Calculated properties

Crystal, Space group, Case, experiment, Method, Remark, Result
Np2CaB6, "Cmmm, no. 65", -, -, r2SCAN, -, largest atomic magnetic moment 2.98 μ_B; spontaneous magnetization 0.76 T; absolute spin polarisation at the Fermi level 27 %; energy of the lowest non-ferromagnetic order relative to the ferromagnetic state 9.3 meV per magnetic atom
RuMoCu2, "P4/mmm, no. 123", -, -, LDA, -, density of states within about 0.2 eV of the Fermi energy 0.692 states/eV per atom; ⟨vF⟩ 3.686 10⁵ m/s
SiHBr, Pmmn, -, -, r2SCAN+D4, -, ρ 2.53 g cm⁻³; E_hull (compound itself excluded from the hull) 55 meV/atom
cobalt distannide, "I4/mcm, no. 140", -, -, r2SCAN, -, ρ 9.04 g cm⁻³; E_hull (compound itself excluded from the hull) 112 meV/atom; cohesive energy 3.64 eV per atom; Fermi-level density of states 0.29 per eV per atom
BN, F-43m, +1% biaxial strain in the (001) plane, -, non-SCC DFTB (tight binding), -, total energy per atom referenced to zero strain 2.684 meV/atom; mean in-plane normal stress in the tension-positive convention 6.632 GPa
InAuMg, "P-62m, no. 189", -, -, r2SCAN, -, solar absorptivity of a planar surface 20 %; plasmonic FOM (−Re ε/Im ε) at 633 nm 1.27; optical reflectivity at a wavelength of 633 nm 76 %; light transmittance τv of a layer of thickness 10 nm under daylight illumination 21 %; difference in reflectivity between polarization directions at a wavelength of 633 nm 16 points
NaNCO, R3m, "(11-20) surface, 5.2 Å film", -, r2SCAN+rVV10, -, computed minimum direct band gap 4.992 eV
Bi2SrBa, "Pmma, no. 51", -, -, r2SCAN, -, solar absorptivity of a planar surface 57 %; plasmonic FOM (−Re ε/Im ε) at 555 nm 0.00; optical reflectivity at a wavelength of 555 nm 42 %; difference in reflectivity between polarization directions at a wavelength of 555 nm 37 points; ratio of the second-largest to the largest principal plasma energy 0.13
Al2Ni2Si, "P3m1, no. 156", -, -, r2SCAN, -, ρ 5.13 g cm⁻³; E_hull (compound itself excluded from the hull) -12 meV/atom; cohesive energy 4.83 eV per atom; Fermi-level density of states 0.19 per eV per atom
SrNi9P5, P63/mmc, -, -, r2SCAN, -, net spin moment 0.00 μB/atom
LiSi2BO6, "C2, no. 5", -, -, r2SCAN, -, ρ 2.66 g cm⁻³; E_hull (compound itself excluded from the hull) 36 meV/atom; cohesive energy 6.23 eV per atom
W2Se3S, "R3m, no. 160", -, -, r2SCAN+rVV10, -, average volume per atom 20.1 Å^3/atom
SnAuLa, "P63mc, no. 186", -, -, r2SCAN, -, ρ 9.18 g cm⁻³; E_hull (compound itself excluded from the hull) 16 meV/atom; cohesive energy 4.48 eV per atom; Fermi-level density of states 0.08 per eV per atom
ZrGeSb, "P4/nmm, no. 129", cell parameters taken from TiGeSb, -, r2SCAN, -, density of states within about 0.2 eV of the Fermi energy 0.277 states/eV per atom; direction-averaged Drude plasma frequency 4.754 eV; intraband plasma energy for polarisation parallel to the basal plane 5.550 eV; free-carrier plasma energy in the c direction 2.493 eV; mean ρ0 × λ over crystal directions 17.39 10⁻¹⁶ Ω m²; in-plane ρ0 × λ (⊥ c) 12.79 10⁻¹⁶ Ω m²
Na4SrP2, R-3m, -, -, r2SCAN+rVV10 with independent particles and r2SCAN+rVV10's gap, -, ε∞ (IPA) 7.05; difference in optical absorption threshold between polarizations 0.09 eV
HgCs2TeS, "Pmc21, no. 26", -, -, PBEsol, -, electron effective mass m* 0.46 m0
Li3Zn2PN4, I-42m, -, -, r2SCAN, -, average volume per atom 9.4 Å^3/atom
Sr3NBi, Pm-3m, -, "optical gap 0.89 eV (at an unstated temperature, by diffuse reflectance, on a powder)", HSE06@PBE, -, computed minimum direct band gap 1.118 eV
ZrNaS2, "R-3m, no. 166", -, -, "r2SCAN+rVV10, from the optical spectrum", -, "ωp,intra 3.99 eV"
Mn5Br8, "C2/m, no. 12", transition: Curie, -, r2SCAN+U fit to orders, -, θCW (fit to energies of magnetic configurations) -327 K
Ti2GeO6, "C2, no. 5", -, -, r2SCAN, -, ρ 2.22 g cm⁻³; E_hull (compound itself excluded from the hull) 147 meV/atom; cohesive energy 6.04 eV per atom
3R-RhAgO2, -, -, -, PBE, doubtful, hole effective mass (harmonic mean over directions) 2.086 m0
potassium hexabromoselenate(IV), "Fm-3m, no. 225", -, -, r2SCAN+rVV10, -, net spin moment 0.00 μB/atom
V2TlS2, I4/mmm, -, -, PBE, without LO-TO splitting, highest phonon wavenumber at q = 0 (without LO–TO splitting) 418 cm⁻¹